When TlAu2PO4 (I-42m) is calculated with HSE06, the onset of the high-absorption region (α ≥ 10/μm) is 3.142 eV, the reflectivity at 589 nm is 17.87 %, the index of refraction at 589 nm is 2.464, the optical extinction coefficient at a wavelength of 589 nm is 0.037, the index of refraction at 193 nm is 2.249 and the optical extinction coefficient at a wavelength of 193 nm is 0.626.
We ran PBEsol on In3GaAl2As2Sb4 (P1) and found that its onset of the high-absorption region (α ≥ 10/μm) is 1.430 eV, its reflectivity at 589 nm is 43.66 %, its index of refraction at 589 nm is 4.115, its optical extinction coefficient at a wavelength of 589 nm is 1.746, its index of refraction at 193 nm is 0.755 and its optical extinction coefficient at a wavelength of 193 nm is 2.165.
We ran v2-sregTM on Al4CO4 (Cmc2_1) and found that its onset of the high-absorption region (α ≥ 10/μm) is 5.210 eV, its reflectivity at 589 nm is 9.307 %, its index of refraction at 589 nm is 1.878, its optical extinction coefficient at a wavelength of 589 nm is 0.000, its index of refraction at 193 nm is 2.425 and its optical extinction coefficient at a wavelength of 193 nm is 0.780. Experiment gives Al4CO4 (orthorhombic) a refractive index of 1.985 (at 589 nm, least principal value).
When Al4N3P (Cm) is calculated with HSE06, the onset of the high-absorption region (α ≥ 10/μm) is 4.654 eV, the reflectivity at 589 nm is 17.41 %, the index of refraction at 589 nm is 2.432, the optical extinction coefficient at a wavelength of 589 nm is 0.012, the index of refraction at 193 nm is 2.941 and the optical extinction coefficient at a wavelength of 193 nm is 1.344.
We ran rev-vdW-DF2 on SO2 (Aea2) and found that its onset of the high-absorption region (α ≥ 10/μm) is 3.398 eV, its reflectivity at 589 nm is 9.352 %, its index of refraction at 589 nm is 1.881, its optical extinction coefficient at a wavelength of 589 nm is 0.000, its index of refraction at 193 nm is 1.651 and its optical extinction coefficient at a wavelength of 193 nm is 0.018. In experiments on SO2 (Aea2), the refractive index is 1.48 (film, at 670 nm, 85 K, two-angle laser interferometry).
We ran rSCAN on Ir2BiSbSe2 (P2_1) and found that its onset of the high-absorption region (α ≥ 10/μm) is 1.678 eV, its reflectivity at 589 nm is 51.91 %, its index of refraction at 589 nm is 5.501, its optical extinction coefficient at a wavelength of 589 nm is 1.867, its index of refraction at 193 nm is 1.806 and its optical extinction coefficient at a wavelength of 193 nm is 2.449.
We ran GW (G0W0 from PBEsol) on In2SnF4 (I4/mmm) (constrained to the In2PbF4 lattice) and found that its onset of the high-absorption region (α ≥ 10/μm) is 3.344 eV, its reflectivity at 589 nm is 16.90 %, its index of refraction at 589 nm is 2.396, its optical extinction coefficient at a wavelength of 589 nm is 0.000, its index of refraction at 193 nm is 1.153 and its optical extinction coefficient at a wavelength of 193 nm is 1.193.
When NaScW2O8 (P-3m1) (constrained to the NaAlW2O8 lattice) is calculated with HSE06, the onset of the high-absorption region (α ≥ 10/μm) is 6.107 eV, the reflectivity at 589 nm is 9.097 %, the index of refraction at 589 nm is 1.864, the optical extinction coefficient at a wavelength of 589 nm is 0.000, the index of refraction at 193 nm is 2.646 and the optical extinction coefficient at a wavelength of 193 nm is 0.326.
When KNaTe (P4/nmm) is calculated with PBEsol, the onset of the high-absorption region (α ≥ 10/μm) is 3.149 eV, the index of refraction at 193 nm is 1.042 and the optical extinction coefficient at a wavelength of 193 nm is 1.673.
When Li2HfTiRh2Pb2 (P-4m2) is calculated with PBEsol, the onset of the high-absorption region (α ≥ 10/μm) is 1.482 eV, the reflectivity at 589 nm is 57.68 %, the index of refraction at 589 nm is 5.161, the optical extinction coefficient at a wavelength of 589 nm is 3.290, the index of refraction at 193 nm is 1.153 and the optical extinction coefficient at a wavelength of 193 nm is 2.183.
When ordered MgSe0.5S0.5 (Pmc2_1) is calculated with HLE17, the onset of the high-absorption region (α ≥ 10/μm) is 5.261 eV, the reflectivity at 589 nm is 11.12 %, the index of refraction at 589 nm is 2.000, the optical extinction coefficient at a wavelength of 589 nm is 0.000, the index of refraction at 193 nm is 2.791 and the optical extinction coefficient at a wavelength of 193 nm is 1.248.
When MgZn5S6 (C222) is calculated with WC, the onset of the high-absorption region (α ≥ 10/μm) is 3.599 eV, the reflectivity at 589 nm is 21.48 %, the index of refraction at 589 nm is 2.728, the optical extinction coefficient at a wavelength of 589 nm is 0.006, the index of refraction at 193 nm is 2.140 and the optical extinction coefficient at a wavelength of 193 nm is 2.117.
We ran r²SCAN on HfRuFeGe (F-43m) and found that its onset of the high-absorption region (α ≥ 10/μm) is 1.183 eV, its reflectivity at 589 nm is 53.82 %, its optical extinction coefficient at a wavelength of 589 nm is 2.406 and its index of refraction at 193 nm is 1.741.
We ran HSEsol on GaAlSbAs (Pmm2) and found that its onset of the high-absorption region (α ≥ 10/μm) is 2.173 eV, its reflectivity at 589 nm is 35.59 %, its index of refraction at 589 nm is 3.916, its optical extinction coefficient at a wavelength of 589 nm is 0.393, its index of refraction at 193 nm is 1.190 and its optical extinction coefficient at a wavelength of 193 nm is 2.666.
When Cd2MgSe2Te (P3m1) is calculated with r²SCAN, the onset of the high-absorption region (α ≥ 10/μm) is 2.894 eV, the reflectivity at 589 nm is 20.91 %, the index of refraction at 589 nm is 2.663, the optical extinction coefficient at a wavelength of 589 nm is 0.223, the index of refraction at 193 nm is 1.979 and the optical extinction coefficient at a wavelength of 193 nm is 1.679.
When MgHf2O5 (Cmcm) is calculated with r²SCAN, the onset of the high-absorption region (α ≥ 10/μm) is 6.111 eV, the reflectivity at 589 nm is 9.986 %, the index of refraction at 589 nm is 1.924, the optical extinction coefficient at a wavelength of 589 nm is 0.000, the index of refraction at 193 nm is 2.739 and the optical extinction coefficient at a wavelength of 193 nm is 0.439.
When BaSrLaTaO6 (Cm) is calculated with r²SCAN, the onset of the high-absorption region (α ≥ 10/μm) is 4.941 eV, the reflectivity at 589 nm is 12.97 %, the index of refraction at 589 nm is 2.125, the optical extinction coefficient at a wavelength of 589 nm is 0.000, the index of refraction at 193 nm is 2.414 and the optical extinction coefficient at a wavelength of 193 nm is 1.011.
We ran r²SCAN on Sn2BiAsSe2S3 (Cm) and found that its onset of the high-absorption region (α ≥ 10/μm) is 0.571 eV, its reflectivity at 589 nm is 45.00 %, its index of refraction at 589 nm is 3.610, its index of refraction at 193 nm is 1.208 and its optical extinction coefficient at a wavelength of 193 nm is 1.700.
We ran PBEsol on GaAl4P4As (R3m) (under +3.6% shear between [0001] and [11-20]) and found that its onset of the high-absorption region (α ≥ 10/μm) is 2.917 eV, its reflectivity at 589 nm is 31.49 %, its index of refraction at 589 nm is 3.557, its optical extinction coefficient at a wavelength of 589 nm is 0.045, its index of refraction at 193 nm is 1.212 and its optical extinction coefficient at a wavelength of 193 nm is 2.775.
We ran ωB97X on CaAgSb (Pnma) (+1.5% biaxial strain in the (001) plane) and found that its onset of the high-absorption region (α ≥ 10/μm) is 5.279 eV, its reflectivity at 589 nm is 20.45 %, its index of refraction at 589 nm is 2.651, its optical extinction coefficient at a wavelength of 589 nm is 0.000, its index of refraction at 193 nm is 4.305 and its optical extinction coefficient at a wavelength of 193 nm is 1.692.
When Hf3TiSe8 (R-3m) is calculated with r2SCAN+D3(BJ), the onset of the high-absorption region (α ≥ 10/μm) is 1.493 eV, the reflectivity at 589 nm is 45.09 %, the index of refraction at 589 nm is 3.042, the optical extinction coefficient at a wavelength of 589 nm is 2.413, the index of refraction at 193 nm is 1.925 and the optical extinction coefficient at a wavelength of 193 nm is 1.669.
When SrCu2SiS4 (I-42m) is calculated with evGW@r2SCAN, the onset of the high-absorption region (α ≥ 10/μm) is 3.642 eV, the reflectivity at 589 nm is 19.00 %, the index of refraction at 589 nm is 2.545, the optical extinction coefficient at a wavelength of 589 nm is 0.000, the index of refraction at 193 nm is 2.591 and the optical extinction coefficient at a wavelength of 193 nm is 1.031.
We ran HSE06 on Pb3ZnSeTe3 (P3m1) and found that its onset of the high-absorption region (α ≥ 10/μm) is 2.116 eV, its reflectivity at 589 nm is 31.65 %, its index of refraction at 589 nm is 3.510, its optical extinction coefficient at a wavelength of 589 nm is 0.446, its index of refraction at 193 nm is 1.153 and its optical extinction coefficient at a wavelength of 193 nm is 2.073.